DFT results

## amorphous SiO2–HfO2 dielectric stack incorporating an interlayer of rubidium oxide
DFT-r2SCAN results
remark: a learned potential made the glass
additional thickness: 2.87 Å
formation energy E_f per cation (crystalline oxide reference): -1.72 eV

## Ca3WO6 (R-3), at 300 K
DFT-r2SCAN results
κL,a: 6.7 W/m-K
lattice contribution to the b-axis thermal conductivity: 6.7 W/m-K
c-axis phonon thermal conductivity kph: 6.2 W/m-K

## K5Ba3O3 (P4/nmm)
DFT-r2SCAN results
mass density: 2.09 g cm⁻³
formation energy ΔEcp relative to the most competing phases: 59 meV per atom
cohesive energy: 3.16 eV atom⁻¹
Fermi-level density of states: 0.33 per eV per atom

## V5CrRu4 (P4/mmm)
DFT-PBEsol results
ΔEf: -0.24 eV atom⁻¹

## MgLaPd2Ge (I-4m2)
DFT-PBEsol results
in-plane ρ0 × λ (⊥ c): 10.37 10⁻¹⁶ Ω m²
ρ × λ parallel to the c axis: 27.01 10⁻¹⁶ Ω m²
Poisson's ratio (Hill): 0.440
longitudinal sound speed in the polycrystalline material: 3.883 km/s
polycrystalline shear wave velocity: 1.268 km/s
Debye temperature ΘD from the average sound velocity: 158.5 K

## zinc oxide, aluminum interstitial migration, triply positive
RPA+ on HSE06's orbitals results
remark: In r2SCAN a form with the displaced host atom further from the guest, or the host further rearranged, lies up to 0.3 eV below the lowest compact form; this method missed its lab check
diffusion barrier in the (0 0 1) plane: 1.70 eV

## K2UI2Cl4 (C2/m)
r2SCAN+U results
magnitude of ms(U) with SOC: 1.76 μ_B
total spin moment (SOC included): 1.90 μB per formula unit

## Ca3Ni4Al4 (I-43m)
DFT-r2SCAN results
absorption cross section per unit volume of a small sphere in water from 400 to 700 nm: 25 μm²/μm³
absorption cross section per unit volume of a small sphere in water from 700 to 1350 nm: 6.0 μm²/μm³

## Sc3CoIn3Ge2 (P31m), substitutional arsenic on the germanium site (AsGe), substitution level 1/6
DFT (LDA) results
D(E) averaged from about 0.4 eV below to about 0.4 eV above EF: 0.535 states/eV per atom

## MnRh2Al8 (Immm)
DFT-r2SCAN results
logarithmic volume derivative of the magnetic moment: 1.93
bulk modulus of elasticity: 130 GPa

## Tb3ONSe2 (C2/m), antisite oxygen on the selenium sublattice (OSe), Wyckoff 4i, at 0.21 0 0.15 in direct coordinates
r2SCAN with HSE06 band edges results
remark: 4f levels left out
E(+/0) - E_VBM: 0.07 eV
E_CBM - E(+/0): 2.87 eV

## YTeF (P4/nmm), temp. 300 K
r2SCAN+rVV10 results
50% thermal conductivity accumulation frequency at 100 nm grain size: 76 1/cm
90% thermal conductivity accumulation frequency at 100 nm grain size: 157 1/cm

## Be2SSe (P-4m2), ε = +1.6% along [110], all other strain components zero
HSE06+BSE results
589 nm refractive index with excitonic contributions included: 2.554

## CdIn4As4Se (R3m), temp. 600 K
r2SCAN+rVV10 results
median free path ℓ of the phonons that carry heat: 66 nm
median phonon group velocity (heat-carrying modes): 2.0 km/s
median heat-carrier lifetime: 29 ps

## Hf2ScN (P63/mmc)
DFT-PBEsol results
lowest Γ-point phonon frequency excluding acoustic modes (imaginary reported as negative): 37.24 1/cm

## half-Heusler LuNiBi
HSE06 with spin-orbit coupling results
bandgap calculated using HSE06 with SOC: 0.08 eV
signed inversion gap at the HSE06 level (positive if normal, negative if inverted): 0.67 eV

## amorphous Fe60Co24B16
DFT-r2SCAN results
remark: a learned potential made the glass; some cells are partly ordered
ρ: 7.69 g cm⁻³

## zinc-blende GaN (F-43m), P on N's site
r2SCAN with HSE06 band edges results
E(+/0) - E_VBM: 0.67 eV
E_CBM - E(+/0): 2.34 eV

## Zn2InTaN4 (Pmn21)
DFT-r2SCAN results
C11: 258 GPa
C12: 124 GPa
C13: 113 GPa
C22: 233 GPa
C23: 105 GPa
C33: 249 GPa

## TiV4Al (Cmmm)
DFT-r2SCAN results
DOS at EF: 0.75 per eV per atom

## CoAsO4 (Pnc2)
G0W0+BSE results
energy of the first bright exciton: 2.993 eV

## C18H17N3S2 (P21)
DFT-HSE06 results
theoretical electronic band gap: 3.14 eV

## Mg14NiZn (P-6m2)
DFT-r2SCAN results
unscreened Drude plasma energy: 5.33 eV
first (lowest) plasmon energy: 11.32 eV
−Re(ε)/Im(ε) at a wavelength of 633 nm: 1.7
solar absorptance of an opaque sample: 17 %
luminous transmittance T_lum for a 10 nm thin film: 17 %
spectral width of the hyperbolic regime: 0.00 eV

## CoSnF4 (P-1)
r2SCAN+U results
C11: 66.1 GPa
C12: 20.7 GPa
C13: 16.0 GPa
C22: 75.5 GPa
C23: 15.0 GPa
C33: 64.6 GPa

## MoTa2W3 (P4/mmm)
EAM (force field) results
atomic volume: 16.5 Å3/atom

## SnPb2SSe2 (P-3m1)
DFT-PBEsol results
atomic volume: 26.8 Å3/atom

## LuBiB15C11N15H26Te3 (P1)
DFT-HSE06 results
theoretical electronic band gap: 1.79 eV

## Rh(001) on B2O3(01−11) (trigonal boria structure)
r2SCAN+rVV10 with HSE06 band edges results
n-type barrier height: 3.49 eV

## Bi2Sn3Se6 (R-3m)
HSE06 + spin-orbit coupling results
a-axis electrical conductivity per relaxation time σ/τ of the undoped material at 300 K: 0.44 ×10¹⁸ per Ω m s
a-axis electrical conductivity per relaxation time σ/τ of the undoped material at 600 K: 2.5 ×10¹⁸ per Ω m s
a-axis electrical conductivity per relaxation time σ/τ of the undoped material at 900 K: 5.8 ×10¹⁸ per Ω m s

## Be4OsGe (F-43m)
optPBE-vdW results
bulk modulus B0: 170 GPa

## indium monosulfide (P63/mmc)
r2SCAN+rVV10 results
atomic volume: 26.4 Å3/atom
observed: InS (Pnnm): volume 23.29 Å³/atom (diffraction)

## bcc W (110) on top of TaC (100), fit 2
r2SCAN+rVV10 results
work of separation W_sep: 3.85 J m⁻²
shortest interatomic distance across the interface: 2.17 Å
Φ(W) − Φ(TaC): 1.41 eV